## PbAg2Se2 in P-3m1, trigonal
HSE06 results
calculated electronic band gap: 0.92 eV

## Ta2Ir2GaAs in I-42d, tetragonal
HSE06 results
calculated electronic band gap: 1.43 eV

## titanite-type CaGe2O5 in C2/c, monoclinic, under biaxial strain of -1% in the (001) plane
r2SCAN results
calculated electronic band gap: 3.58 eV

## geikielite (magnesium metatitanate) in R-3, rhombohedral, -4.5% strain along [0001], no Poisson relaxation
LDA results
calculated electronic band gap: 3.59 eV
experimental value: unstrained MgTiO3 (R-3): band gap 3.7 eV (298 K)

## C13H13ClFNO6 in P21
HSE06 results
calculated electronic band gap: 3.94 eV

## V6FeSi in Pm-3, cubic
r2SCAN results
calculated electronic band gap: 0.00 eV

## Y2PtS in Cmcm, orthorhombic
HSE06 results
calculated electronic band gap: 0.00 eV

## CsSc(SeO3)2 in Pnma, on the r2SCAN structure
G0W0 from r2SCAN, plus r2SCAN's shift by spin-orbit coupling results
calculated electronic band gap: 7.19 eV
experimental value: optical gap 5.2 eV (298 K, UV-vis diffuse reflectance)

## HfNbSe3Te in P3m1, trigonal
HSE12 results
calculated electronic band gap: 0.00 eV

## ScGaO3 in R-3c
PBEsol results
calculated electronic band gap: 3.82 eV

## C8H4BrNO3 in Pna21, orthorhombic
HSE06 results
calculated electronic band gap: 3.58 eV

## O2BrF in Cc, monoclinic, under 3 GPa
DD-RSH-CAM results
calculated electronic band gap: 6.06 eV

## CdMg3O4 in R3m, rhombohedral
HISS results
calculated electronic band gap: 3.38 eV

## K3Tl2US6 in P-1, triclinic
HSE06 results
calculated electronic band gap: 0.71 eV

## Al2SbBi in I-42d, tetragonal, (1 1 0) face, 13.3-Å-thick slab
sX-LDA results
calculated electronic band gap: 0.78 eV

## SrRuO4 in I41/a, tetragonal
HSE06 results
calculated electronic band gap: 2.18 eV

## trititanium aluminide in I4/mmm, tetragonal, (1 0 0) face, 3.9-Å-thick slab
HSE06 results
calculated electronic band gap: 0.00 eV
experimental value: bulk Ti3Al (P63/mmc): band gap 0 eV (metallic, no gap)

## DyAgSi in P-62m, hexagonal
HSE06 results
remark: 4f levels left out
calculated electronic band gap: 0.00 eV

## SrVF6 in R-3m, rhombohedral, magnetic moments reversed on every other (0001) plane
optB88-vdW results
calculated electronic band gap: 0.21 eV

## BaMg4La in F-43m, cubic
HSE12 results
calculated electronic band gap: 0.00 eV

## C5H8F4N2O in C2/c, monoclinic, under biaxial strain of -0.75% in the (001) plane
HSE06+D3(BJ) results
calculated electronic band gap: 6.44 eV

## V8Ga2C3N3 in P-3m1, trigonal
r2SCAN results
calculated electronic band gap: 0.00 eV

## Zr3Pd4Bi4 in I-42m, tetragonal
GW (G0W0 from r2SCAN) results
calculated electronic band gap: 0.63 eV

## NbNi2Sn in Fm-3m
N12 results
calculated electronic band gap: 0.00 eV
experimental value: band gap 0 eV (Heusler, a metal, no gap)

## LiAg3TiS4 in P-43m, cubic
HSE06 results
calculated electronic band gap: 2.47 eV

## Ag2MnCr2Se6 in C2/m, monoclinic
HSE06 results
calculated electronic band gap: 0.28 eV

## BiRe3O12 in R3c, rhombohedral
r2SCAN results
calculated electronic band gap: 4.09 eV

## TaSn4S6Se4 in P3m1
r2SCAN+rVV10 results
calculated electronic band gap: 0.00 eV

## Gd2SnAt2 in P-3m1, trigonal
HSE06 results
calculated electronic band gap: 0.26 eV

## NdIr2Si2 in I4/mmm
r2SCAN results
remark: 4f levels left out
calculated electronic band gap: 0.00 eV

## Zr2Cr4Ge3C3 in C2/c
r2SCAN results
calculated electronic band gap: 0.00 eV

## Na3LiTi2Se6 in C2/m, monoclinic
HSE06 results
calculated electronic band gap: 1.36 eV